Calculated properties

| Crystal | Space group | observed | Functional | Result |
|---|---|---|---|---|
| monoclinic Cu2O(SeO3) | - | Cu2O(SeO3) (cubic P2_13, P213): highest zone-centre phonon = 831 cm⁻¹ (single crystal, 20 K, IR reflectance) | r²SCAN+U | highest Γ-point phonon frequency without LO–TO splitting 812 cm^-1; relative contribution of the strongest band to the total infrared intensity 18 %; band strength A of the most intense infrared absorption 536 km/mol per formula unit; ΣI_IR/V (all modes) 34.69 km/mol per Å³ |
| CsN | P-1 | - | r²SCAN | highest Γ-point phonon frequency without LO–TO splitting 1652 cm^-1; Raman scattering efficiency of the strongest peak in the 700–1400 cm⁻¹ range 0.0 10⁻⁹ per cm and steradian; Raman efficiency summed over all non-longitudinal modes between 700 and 1400 cm⁻¹ 0.0 10⁻⁹ per cm and steradian |